{"formula": "LiO", "sg": "P-62m", "case": "+3% uniaxial strain along [1-100]", "xc": "PBEsol0", "calculated minimum direct energy gap [eV]": 5.759, "lab value": "unstrained LiO (P63/mmc): optical gap = 3.0 eV (powder, 295 K, UV/Vis diffuse reflectance)"}
{"formula": "RuSbP", "sg": "Pmn21", "xc": "HSE", "calculated minimum direct energy gap [eV]": 1.354}
{"formula": "BeCdHg4Zn2Te8", "sg": "Cm", "case": "at 2 GPa", "xc": "HLE17", "calculated minimum direct energy gap [eV]": 0.575}
{"formula": "Ag4Zn2SnSiO8", "sg": "P1", "case": "biaxially strained by -2.4% in the (100) plane", "xc": "evGW0@r2SCAN", "calculated minimum direct energy gap [eV]": 1.598}
{"formula": "BaSrW2O8", "sg": "I-4", "xc": "DFT-LDA", "calculated minimum direct energy gap [eV]": 4.470}
{"formula": "SnSiO4", "sg": "P-421m", "xc": "GW (G₀W₀@HSE06)", "calculated minimum direct energy gap [eV]": 4.986}
{"formula": "Ba2PbS3", "sg": "P-3m1", "xc": "HSE", "calculated minimum direct energy gap [eV]": 2.826}
{"formula": "SrGeN2O8", "sg": "C2/m", "xc": "r²SCAN", "calculated minimum direct energy gap [eV]": 3.448}
{"formula": "AgAlS2 (10-10)", "sg": "R-3m", "case": "thickness t = 10.1 Å", "xc": "HSE", "calculated minimum direct energy gap [eV]": 0.164, "lab value": "bulk AgAlS2 (I-42d): band gap = 3.13 eV (single crystal, room-temperature gap)"}
{"formula": "Sc3AlSe3S3", "sg": "R3", "xc": "HSE", "calculated minimum direct energy gap [eV]": 2.674}
{"formula": "FeGa3", "sg": "P42/mnm", "case": "+6.75% [100]/[001] shear strain", "xc": "HSE", "calculated minimum direct energy gap [eV]": 1.420}
{"formula": "InAlN2", "sg": "Pmn21", "xc": "HLE16", "calculated minimum direct energy gap [eV]": 1.784, "lab value": "Al0.5In0.5N (alloy, wurtzite, P63mc): optical gap = 2.56 eV (film, sputtered on sapphire, degenerate n-type 10^20-10^21 cm-3, Burstein-Moss shifted)"}
{"formula": "Cs4Ca2Cl4IBr3", "sg": "Amm2", "case": "ε_[010] = +0.5%, uniaxial", "xc": "RS-DDH", "calculated minimum direct energy gap [eV]": 6.860}
{"formula": "zinc-blende CdSe", "sg": "F-43m", "case": "-1% biaxial strain in the (110) plane", "xc": "EV93", "calculated minimum direct energy gap [eV]": 1.229, "lab value": "unstrained CdSe (zinc blende, F-43m): band gap = 1.71 eV"}
{"formula": "LaTlSe2", "sg": "P63/mmc", "xc": "DD-RSH-CAM", "calculated minimum direct energy gap [eV]": 2.988}
{"formula": "Ca2GeSe4", "sg": "Ama2", "xc": "TASK", "calculated minimum direct energy gap [eV]": 2.523}
{"formula": "Li2CdZnAs2", "sg": "R3m", "xc": "HSE", "calculated minimum direct energy gap [eV]": 1.025, "hole effective mass (harmonic mean over directions) [mₑ]": 0.160}
{"formula": "Be2CdZn2S5", "sg": "R3m", "case": "biaxially strained by +3% in the (11-20) plane", "xc": "M06-SX", "calculated minimum direct energy gap [eV]": 2.957}
{"formula": "Mg2NaAlTe4", "sg": "I-42m", "xc": "DD-r2SCANH", "calculated minimum direct energy gap [eV]": 3.712}
{"formula": "BaSrCa2As2O", "sg": "I4mm", "xc": "SCAN", "calculated minimum direct energy gap [eV]": 1.120}
{"formula": "Li2HfBr6", "sg": "P-31m", "case": "ultrathin sheet, 1L", "xc": "HSEsol", "calculated minimum direct energy gap [eV]": 4.571}
{"formula": "Ba2AlAgO4", "sg": "P4/mmm", "xc": "HSE", "calculated minimum direct energy gap [eV]": 3.329, "polycrystalline shear modulus in the Voigt-Reuss-Hill approximation [GPa]": 42.25, "E_Hill [GPa]": 111.3, "second-order elastic constant C11 [GPa]": 157.0, "second-order elastic constant C12 [GPa]": 84.34, "second-order elastic constant C13 [GPa]": 70.12}
{"formula": "SrScAgTe3", "sg": "Cmcm", "xc": "r²SCAN", "calculated minimum direct energy gap [eV]": 0.887}
{"formula": "PbSnO3", "sg": "C2/m", "case": "+1.5% biaxial strain in the (001) plane", "xc": "rev-vdW-DF2", "calculated minimum direct energy gap [eV]": 2.058, "lab value": "unstrained PbSnO3 (Fd-3m): band gap = 2.8 eV (powder, UV-vis diffuse reflectance)"}